Reported measurements

Experiment gives EuYSi4N7 (P63mc, 26 atoms per cell, powder X-ray diffraction) a unit cell volume of 306 Å³.

Experiment gives FeSi2 (P4/mmm, Z = 1, diffraction) a unit cell volume of 39 Å³.

Experiment gives Cu2Se (berzelianite (cubic), Fm-3m, 12 atoms per cell) a unit cell volume of 200 Å³.

Experiment gives H5C5NO2 (P212121, Z = 4, 298 K, diffraction) a unit cell volume of 520 Å³.

Experiment gives ThOs4As12 (filled skutterudite, Im-3, 34 atoms per cell) a unit cell volume of 618 Å³.

Experiments find that Sb8Te9 (R-3m, hexagonal axes, 51 atoms per cell, 293 K, diffraction) has a unit cell volume of 1620 Å³.

Experiment gives TiClO (Pmmn, 6 atoms per cell, diffraction) a unit cell volume of 102 Å³.

Experiment gives MnSO4 (Cmcm, 24 atoms per cell, diffraction) a unit cell volume of 290 Å³.

Experiment gives La2CCl (R-3m, hexagonal axes, 12 atoms per cell, diffraction) a unit cell volume of 282 Å³.

Experiments find that Mn2Sb3ClO6 (P2/c, 48 atoms per cell, 293 K, diffraction) has a unit cell volume of 812 Å³.

Experiments find that TiSe2O6 (P21/c, Z = 2, diffraction) has a unit cell volume of 248 Å³.

Experiment gives NiTe (NiAs type, P63/mmc, 4 atoms per cell, 298 K) a unit cell volume of 73 Å³.